When a sheet of PbGeS3 (space group P21/c) (1 layer) is calculated with rev-vdW-DF2, the cleavage energy Ecl is 0.40 J m-2.
We ran PET-OMat-S (machine-learned potential) on Cu1 Ni1 (space group P-6m2) and found that its enthalpy of formation is 0.03 eV per atom.
We ran PBEsol on Mo2 Ta1 Ti1 (space group Cmm2) and found that its enthalpy of formation is -0.04 eV per atom.
When NaLiB2O4 (space group I-4) (-3.6% uniaxial strain along [110]) is calculated with PBE, the strain-induced change in total energy is 6.199 meV/atom and the axial stress under uniaxial loading (tensile positive) is -6.381 GPa.
When Co1 Cr1 Ga1 O4 (space group Imma) is calculated with r²SCAN, the enthalpy of formation is -1.98 eV per atom.
We ran r²SCAN on C15 CaNi2 and found that its solar absorptance of a flat surface is 39 %, its plasmonic FOM (−Re ε/Im ε) at 633 nm is 0.43, its reflectance (633 nm) is 60 %, its luminous transmittance in daylight (10 nm film) is 32 %, its variation of reflectance R with polarisation at 633 nm is 0 points and its mean imaginary relative permittivity ε″ due to interband transitions in the 800–2500 nm range is 42.5.
When a (1 1 0)-oriented Ba2 O6 Rh1 Ta1 surface (space group P4/mmm) is calculated with r²SCAN, the surface energy per unit area is 1.34 J m-2.
When fluorite-type PtAl2 (space group Fm-3m) is calculated with PBEsol, the unit cell dimension a is 5.892 Å, the volumetric mass density is 8.089 g cm⁻³ and the average nearest-neighbor distance ⟨dNN⟩ is 2.551 Å. In the lab, PtAl2 (Fm-3m) shows a = 5.92 Å (cF12) and a density of 7.963 g/cm³ (X-ray).
When tantalum phosphide (TaP) (space group P-6m2) is calculated with r²SCAN, the density of states within about 0.2 eV of the Fermi energy is 0.141 states/eV per atom, the direction-averaged ωp is 2.147 eV, the Drude plasma frequency for light polarized in the basal plane is 1.908 eV, the intraband plasma energy for polarisation parallel to the c axis is 2.560 eV, the ρ0λ averaged over transport directions is 51.08 10⁻¹⁶ Ω m² and the ρλ perpendicular to the c-axis is 62.81 10⁻¹⁶ Ω m².
We ran a test of r2SCAN+U+rVV10's magnetic order (no splitting calculated) on FeCl2 (space group C2/m) and found that its average altermagnetic splitting ⟨ΔE⟩ from HSE06 is 0.000 eV.
When BaP2N4 (space group P6322) is calculated with r²SCAN, the shear modulus of elasticity is 87.1 GPa and the modulus of elasticity is 221 GPa.
When rock-salt calcium selenide (sheared by +3.38% between the [001] and [110] axes) is calculated with B3PW91, the calculated minimum direct band gap is 4.366 eV. As measured, unstrained CaSe (NaCl structure, Fm-3m) has a smallest direct gap of 4.9 eV (2 K, at X).
When Mo2 Si3 Ti3 (space group P6_3/mcm) is calculated with r²SCAN, the mean atomic volume is 15.0 Å³ per atom.
We ran PBE on Sr2NiMoO6 (space group I4/m) and found that its maximum atomic magnetic moment μ_max is 1.52 Bohr magnetons, its saturation magnetic polarisation Js is 0.00 T and its energy change from FM to the most stable non-FM ordering is -61 meV per magnetic atom. Experiment gives it an ordered moment of 1.92 μB (for Ni, 2 K, neutron powder diffraction).
When K1 Te2 Y1 (space group R-3m) is calculated with PBEsol, the unit cell dimension a is 4.414 Å, the c-axis lattice parameter is 24.29 Å, the volumetric mass density is 4.657 g cm⁻³ and the average nearest-neighbor distance ⟨dNN⟩ is 3.166 Å.
We ran HSE06 on Ba2 Bi1 O6 Sc1 (space group Fm-3m) and found that its calculated Eg^dir is 3.49 eV.